First-principles data

crystal, symmetry, system, experimental value, method, remark, result
orthorhombic LaCrSi, Pnma, -, -, r2SCAN meta-GGA, -, second-order elastic constant C44 60.7 GPa; second-order elastic constant C55 45.2 GPa; second-order elastic constant C66 54.0 GPa
α-LaS2, P21/c, -, -, r2SCAN meta-GGA, without LO-TO splitting, highest phonon wavenumber at q = 0 (without LO–TO splitting) 421 cm^-1
"gallium arsenide/GaAsP (P fraction 0.3125) heterojunction, strained to GaAs (001)", -, -, -, HSE06 with spin–orbit coupling, -, conduction band offset Ec(GaAs0.6875P0.3125) − Ec(GaAs) 0.163 eV; valence band offset Ev(GaAs) − Ev(GaAs0.6875P0.3125) 0.083 eV; calculated bandgap of GaAs 1.304 eV; calculated bandgap of GaAs0.6875P0.3125 1.550 eV
orthorhombic MgNiGaO4, Imma, -, -, r2SCAN+rVV10, -, density of states within about 0.4 eV of the Fermi energy 0.135 states/eV per atom; spin polarisation of the electronic states near the Fermi level 99.45 %; maximum local spin moment 0.907 μB
(011)-oriented orthorhombic SrAg2InGe surface, Imm2, "terminated by half a layer of Sr, with Ag beneath and, on the other side, terminated by half a layer of Sr, with In beneath", -, r2SCAN meta-GGA, -, average surface energy of the two slab faces 0.90 J m⁻²; directionally averaged mean tensile surface stress f 0.1 N/m
tetragonal HfCuAu, P4/mmm, -, -, r2SCAN meta-GGA, -, interband imaginary permittivity ε″ at 3 eV 14; interband imaginary permittivity ε″ at 5 eV 11
hexagonal ErMn6Ge6, P6/mmm, -, -, r2SCAN meta-GGA, -, shear elastic modulus 97.7 GPa; modulus of elasticity 236 GPa; lateral contraction ratio ν 0.21; crystal density 8.24 g/cc; bulk modulus 135 GPa; universal anisotropy index A^U 0.11
rhombohedral Ga2Al5P7, R3m, [11-20] axis strained uniaxially by +1%, -, r2SCAN meta-GGA, -, mean atomic volume 20.5 Å³ per atom
monoclinic Sb2O5 (diantimony pentoxide), C2/c, -, "a = 12.65, b = 4.78, c = 5.42 Å (powder, X-ray diffraction, on the paper's own axes)", GGA-PBEsol, -, "cell parameter a 12.724 Å; b lattice parameter 4.827 Å; unit-cell parameter c 5.462 Å; ∠(a, c) 103.70 degrees"
orthorhombic Mg2VN3, Cmc21, "Mo_V, under the most favorable growth conditions for the defect", -, r2SCAN with HSE06 band edges, further charges may be stable, energy of formation for net charge +1 with the electron chemical potential at the VBM -1.42 eV; energy of formation for net charge 0 with the electron chemical potential at the VBM 1.00 eV
hexagonal Nb4GeC3, P63/mmc, -, -, r2SCAN meta-GGA, -, σ_abs/V for a small spherical nanoparticle in water at λ = 400–700 nm 13 μm²/μm³; σ_abs/V for a small spherical nanoparticle in water at λ = 700–1350 nm 3.6 μm²/μm³
GaP (gallium(III) phosphide), -, -, Debye temperature 456 K (zincblende), r2SCANh, -, Debye temperature TD 459 K
tetragonal Na2LiPS4, I-42m, -, -, r2SCAN meta-GGA, -, energy spacing of the two uppermost valence bands 0.00 eV
monoclinic Sc8IrPd2, C2/m, -, -, r2SCAN meta-GGA, -, shear elastic modulus 31.4 GPa; modulus of elasticity 84.2 GPa; lateral contraction ratio ν 0.34; crystal density 5.57 g/cc; bulk modulus 87.6 GPa; universal anisotropy index A^U 0.24
monoclinic Ti3Se5, C2/c, [010] axis strained uniaxially by +2.4%, -, PET-OMat-S (machine-learned potential), -, mean atomic volume 21.3 Å³ per atom
monoclinic Li2Ni3SiO6, C2/m, -, -, r2SCAN meta-GGA, -, net spin moment 0.00 μB per atom